First-principles data

AgP15 in P-1; HSE06+SOC; intrinsic electrical conductivity in the most conductive direction divided by the relaxation time at 900 K 0.00048 ×10¹⁸ per Ω m s; second-highest principal conductivity over scattering time at 900 K without doping 0.00032 ×10¹⁸ per Ω m s; electrical conductivity divided by relaxation time (undoped, third-best conducting axis, 900 K) 0.00018 ×10¹⁸ per Ω m s
La2Ir3GaGe4 in P-4m2; DFT (r2SCAN); density of states at the Fermi energy 0.57 per eV per atom
rock-salt CdS in Fm-3m; PBEsol+D3(BJ) (remark: without LO-TO splitting); ω_max(Γ) 165 cm-1; vs measured: CdS (F-43m): highest zone-centre phonon = 246 cm⁻¹ (film, 4.1 nm, 100 K, in situ resonant Raman)
YZnPb in P6_3/mmc; DFT (r2SCAN); cell volume per atom 24.1 Å³ per atom
CsBrF2 in Pnnm, +1% biaxial strain in the (010) plane; G0W0+BSE; Eb (lowest direct exciton) 3.900 eV; EX (lowest bright state) 6.157 eV; refractive index n at 589 nm with electron-hole interaction 1.513
CaVAsO6 in P-31c, O vacancy defect (Va_O); hybrid DFT (HSE06) (remark: further charges may be stable; By its imaginary polar vibration the perfect crystal would distort at 0 K, and these numbers are for the undistorted form); (2+/+) defect level above the top of the valence band 2.03 eV; (2+/+) defect level below the bottom of the conduction band 1.08 eV
tetragonal Sm2O2Te(101)/TiO2(110) [P4_2/mnm]; r2SCAN+rVV10 with HSE06 band edges (remark: 4f levels left out); valence band offset (Sm2O2Te relative to TiO2) 2.79 eV; conduction band offset (Sm2O2Te relative to TiO2) 1.44 eV
sinoite (Si2N2O), complex formed by a H interstitial and an Al atom occupying a Si lattice site (H_i–Al_Si); hybrid DFT (HSE06); metastable (0/-) defect level above the top of the valence band 5.63 eV; metastable (0/-) defect level below the bottom of the conduction band 0.98 eV; metastable (-/2-) defect level above the top of the valence band 3.88 eV; metastable (-/2-) defect level below the bottom of the conduction band 2.72 eV
TiO2(110) (brookite structure)/RuAl(110) interface; r2SCAN+rVV10 with HSE06 band edges; electron injection barrier 0.50 eV
TaNb2SiC4 in P3m1, at 4.5 GPa; PET-OMat-S (machine-learned potential); cell volume per atom 13.1 Å³ per atom
PaOSBr in R3m; r2SCAN+rVV10; m*_DOS (electrons) 27 m_e; Nc at room temperature 3.5e+21 per cm³; energy separation to the next conduction band 0.06 eV; effective mass of a hole (m*h) 1.6 m_e; m*_DOS,h 2.7 m_e; effective DOS Nv (T = 300 K) 1.1e+20 per cm³
Pd6Sb2Se in P-62m; DFT (r2SCAN); Im ε_inter at ħω = 3 eV 10; Im ε_inter at ħω = 5 eV 7.4
glassy Ta–C (70 at.% Ta and 30 at.% C); DFT (r2SCAN) (remark: a learned potential made the glass); cv (harmonic, 100 K) 0.100 J/g·K; cv (harmonic, 150 K) 0.124 J/g·K; cv (harmonic, 200 K) 0.140 J/g·K; cv (harmonic, 250 K) 0.151 J/g·K; cv (harmonic, 300 K) 0.160 J/g·K; cv (harmonic, 400 K) 0.171 J/g·K
Ba5Cr3O13 in P21; hybrid DFT (HSE06); computed E_gap 1.68 eV
rock-salt ScSb in Fm-3m; r2SCAN, harmonic; highest lattice vibrational frequency from the r2SCAN meta-GGA 244 cm-1; DFT (r2SCAN) frequency of the lowest-lying period-doubling lattice mode (imaginary taken as negative) 73 cm-1; top-to-bottom frequency ratio of the lowest-lying gap in the r2SCAN phonon spectrum (set to 1 in the absence of a gap) 1.15
orthorhombic PdSe2 in Pbca; r2SCAN+rVV10; magnetic moment 0.00 μB per atom
Cr3GeC in Cmcm; DFT (r2SCAN); theoretical density 6.77 g/cm³; E_compound − E_competing phases -6 meV atom⁻¹; cohesion energy 4.43 eV per atom; Fermi-level density of states 0.45 per eV per atom
Ba4YSn3O12 in Im-3m; DFT (r2SCAN); ε′(633 nm) 3.3; optical dielectric constant (imaginary part, 633 nm) 0.13
Cr2TiO5 in C2/c; r2SCAN+U; size of the Ti NMR quadrupolar coupling CQ 38.5 MHz; highest Ti NQR frequency 8.09 MHz
AgScSe2 in P2_12_12_1; DFT (r2SCAN); E_f -1.26 eV per atom
Ni3InGa2 in P6/mmm, (0001) surface, no spin; DFT (r2SCAN); work function 4.35 eV
hexagonal Mg(0001) deposited on rhombohedral Ni3Se2(10-11); r2SCAN+rVV10; work of separation per unit area 1.32 J m-2; d_min (film–substrate) 2.53 Å; work function of Mg minus that of Ni3Se2 -0.783 eV
Mg2MnSnO6 in R3; r2SCAN+U and HSE06; frequency of the highest polar LO mode 750 cm-1
TmMnGe in P-62m; DFT (r2SCAN); density of states at the Fermi energy 0.71 per eV per atom
Zr3Sb2N2 in R-3m; DFT (r2SCAN); theoretical density 6.92 g/cm³; E_compound − E_competing phases 157 meV atom⁻¹; Fermi-level density of states 0.30 per eV per atom
KAu(SO4)2 in C2/c; hybrid DFT (HSE06); computed E_gap 3.15 eV
NaPtAlO4 in Imma; DFT (r2SCAN); K/G 2.42; longitudinal sound velocity vL 5.96 km/s; transverse elastic wave velocity vt 3.08 km/s; average sound speed v_avg 3.44 km/s; θ_Debye 460 K; minimum lattice thermal conductivity 1.4 W/m·K
L12 NbRh3(100) deposited on α-Pt2Si(100); r2SCAN+rVV10; work of separation per unit area 4.37 J m-2; d_min (film–substrate) 2.35 Å; work function of NbRh3 minus that of Pt2Si -0.52 eV
Tl3Mn2CrS6 in C2/m; DFT (r2SCAN); centre of gravity of the occupied Cr 3d states with respect to the Fermi energy -2.59 eV; S 3p PDOS per atom integrated over occupied states 4.7; centre of gravity of the occupied S 3p states with respect to the Fermi energy -3.28 eV
RbInVCl6 in P-31c; r2SCAN+U+rVV10; electron effective mass m* 1.20 m_e
(100) FePtNi2 surface in I4/mmm, 3.6 Å film; PBEsol+DMFT; largest local d moment surviving at long times in the paramagnet 2.884 Bohr magnetons; max. d-shell μ_inst 2.992 Bohr magnetons
CuGe6Te7 in P-1; r2SCAN+rVV10; exfoliation energy (E_exf) 35.0 meV/Å²; exfoliation energy excluding the vdW contribution 21.6 meV/Å²